According to r²SCAN, monoclinic La3Mg2Cu4 (#12) has a formation enthalpy of -0.12 eV/atom.

At the LDA level, tetragonal CuSc2AsS2 (#119) (remark: without LO-TO splitting) shows a top zone-centre optical mode of 373 cm-1.

At the r2SCAN+rVV10 level, a self-trapped hole (STH) in monoclinic dialuminum triselenide (Al2Se3) (#9) shows a polaron binding energy of 0.07 eV, an energy level above the valence band maximum of 0.41 eV and a distortion energy E_dist of 0.34 eV.

At the r²SCAN level, monoclinic Na3Gd(BO3)2 (#14) shows a mean on-site force constant Φ_ii of Na of 59 N/m, a mean on-site force constant Φ_ii of Gd of 235 N/m, a mean on-site force constant Φ_ii of B of 627 N/m and a mean on-site force constant Φ_ii of O of 300 N/m.

According to PBEsol, Ga on the Nb site (GaNb) in B-diniobium pentoxide (#15) (on 1 of 8 sublattice sites) has a total spin magnetic moment of the cell of 2 μB and a highest spin moment of any atom of 0.678 μB.

As measured, RuSe2 (Pa-3) has a volume of 17.41 Å³/atom (diffraction). According to HSE12s, tetragonal ruthenium diselenide (RuSe2) (#136) has a V/N of 19.7 Å^3/atom.

At the HSEsol level, monoclinic Ca2HfTaSb4 (#10) shows a lowest q = 0 optical phonon frequency ν_opt (minus sign if imaginary) of 40.84 cm-1.

At the r2SCAN+rVV10 level, orthorhombic CsCe2S6 (#38) shows a d ln μ/d ln V of the magnetic moment μ of 0.33 and a K of 37.3 GPa.

At the HISS level, wurtzstannite copper zinc tin sulphide (remark: doubtful) shows a theoretical largest E_g near the Fermi energy of 1.722 eV.

At the r2SCAN with HSE06 band edges level, Al on the Mg site (AlMg) in orthorhombic Li2MgBr4 (#65) (remark: further charges may be stable) shows an emission FWHM at 300 K for hole capture in charge state -1 of 0.66 eV.

According to PBE0, a Sc–Y defect pair (ScHf–YZr) in ordered Hf0.5Zr0.5O2 (#7) (ordered alloy phase) (remark: the host may rearrange around Sc_Hf–Y_Zr(+1)) has a donor level (+1/0) above E_v of 1.10 eV.

At the r²SCAN level, K2NiF4-type dibarium stannate (remark: no self-trapped carrier was found) shows a stabilization energy due to electron self-trapping of 0.00 eV.

According to r²SCAN, tetragonal Ti3Pt4Bi2Sb2 (#121) has an electron Fröhlich parameter α_e of 0.130, an electron polaron binding energy E_p of 3.4 meV, an effective mass of the electron polaron of 0.52 m0, a hole Fröhlich parameter α_h of 0.155, an E_b (hole polaron) of 4.0 meV and a m* (hole polaron) of 0.62 m0.

At the r²SCAN level, the (10-11) surface plane of rhombohedral Y2Zn15Al2 (#166) shows a non-dissociative N2 adsorption energy with the r2SCAN functional of -0.49 eV.

At the r²SCAN level, cubic CdRh2S4 (#227) shows a highest S NQR frequency of 0.227 MHz.

According to r²SCAN, A15 niobium-three-tin (#223) (remark: the magnetic order is undecided) has a net spin moment of 0.13 μ_B/atom.

At the r2SCAN+rVV10 level, C18H4Cl4N4S4 (P-1) shows a density of states effective mass for electrons of 4.4 m0, an effective density of states at the conduction band edge at 300 K of 2.3e+20 cm⁻³, an energy separation to the next conduction band of 0.19 eV, a m_h* of 1.2 m0, a density of states effective mass of holes of 2.1 m0 and an effective density of states for holes at T = 300 K of 7.8e+19 cm⁻³.

At the r²SCAN level, orthorhombic Sc3Pd4Al4 (#71) shows a CIELAB lightness of 81, a CIELAB a* (+ red, − green) of 0.00, a yellowness (b*) of 8 and a C*_ab of 8.

At the HSE03 level, SrMgAgSn2 (I-4m2) (+3% uniaxial strain along [001]) shows an electronic DOS in a window of about ±0.2 eV centered on the Fermi energy of 0.208 states/eV per atom, a strain energy of 5.664 meV/atom and a tension-positive uniaxial stress of 2.251 GPa.

According to r²SCAN, tetragonal Hf2TaNi9 (#123) has a wavelength of the reflectance dip of 490 nm and a reflectance R(λ_dip) of 59 %.

According to r²SCAN, cubic Nb3Ir (#223) has a Re ε_r at 633 nm wavelength of -5.1 and an optical dielectric constant (imaginary part, 633 nm) of 37.

At the r²SCAN level, monoclinic RuSbS (#14) shows a hole polaron binding energy (Fröhlich model) of 10 meV and an electron polaron binding energy (Fröhlich model) of 15 meV.

At the r²SCAN level, orthorhombic CrCoNi (#44) shows a Cr 3d electron count per atom (filled states) of 5.1, a DOS-weighted average of E − E_F over occupied Cr 3d states of -2.31 eV, a Co 3d electron count per atom (filled states) of 7.7, a DOS-weighted average of E − E_F over occupied Co 3d states of -2.51 eV, a Ni 3d electron count per atom (filled states) of 8.8 and a DOS-weighted average of E − E_F over occupied Ni 3d states of -2.21 eV.

According to r²SCAN, orthorhombic Au8Ga (#71) has a zz component of the Ga electric-field-gradient tensor in its principal axis system of 0.39 ×10²¹ V/m², an electric field gradient asymmetry η at the gallium nucleus of 0.75, a Ga quadrupolar coupling constant C_Q (absolute value) of 1.62 MHz and a highest Ga NQR frequency of 0.883 MHz.

According to r2SCAN+SOC, Cs3Sr2CaBr9 (P-3m1) has a spin splitting ΔE_VB of 0.00 meV, a k-linear spin-splitting coefficient of the valence band of 0.00 eV Å, a conduction-band spin splitting Δ_c of 0.00 meV and a CB spin-splitting coefficient α of 0.00 eV Å.

At the r2SCAN+U level, orthorhombic Li2MnP4O12 (#62) shows an antiferromagnetic transition temperature of 0.84 K, a mean-field estimate of the ordering temperature of 1.8 K, a θ_CW of -2.2 K, a bandwidth of spin-wave excitations of 0.18 meV, a speed of the fastest magnons of 0.12 km s⁻¹ and a slowest spin-wave velocity v_sw of 0.05 km s⁻¹.

According to r²SCAN, orthorhombic Th2Ta2O9 (#20) has a pressure coefficient of the band gap dE_g/dP of -6.2 meV/GPa, a theoretical volume deformation potential of the band gap a_V of 1.17 eV, a theoretical a_V (lowest direct gap) of 1.17 eV and a K of 190 GPa.

At the r2SCAN shifted to the HSE06 gap level, orthorhombic SnP4O11 (#64) shows a long-wavelength refractive index of 1.60, an ε_∞ of 2.57, a refractive index at 589 nm of 1.62, a birefringence in the long-wavelength limit of 0.027, an optical anisotropy Δn (589 nm) of 0.028 and an Abbe number V_d of 46.

At the PBEsol+DMFT at 600 K with a fixed double counting level, Cr2FeP3 (Pnma) (double counting: fixed, bands: pbesol, kelvin: 600) shows a magnetic-ion share of the DMFT DOS at the gap edge where that share is smaller (0 if gapless or if a wide band sets the gap) of 0.00 %.

According to r²SCAN, the (100) surface plane of orthorhombic Zr3SiO (#63) (slab thickness = 7.0 Å) has an electronic DOS in a window of about ±0.2 eV centered on the Fermi energy of 0.657 states/eV per atom.

At the r2SCAN and HSE06 level, GaRuSbO6 (P42nm) (remark: signs depend on the cell's orientation) shows a d15 of 1.1 pC/N, a d31 of 0.1 pC/N and a d33 of 0.1 pC/N.

According to HSE06, rhombohedral Al6Si5 (#167) has a theoretical smallest direct gap of 1.385 eV and a m_h* (harmonic average over directions) of 0.347 m0.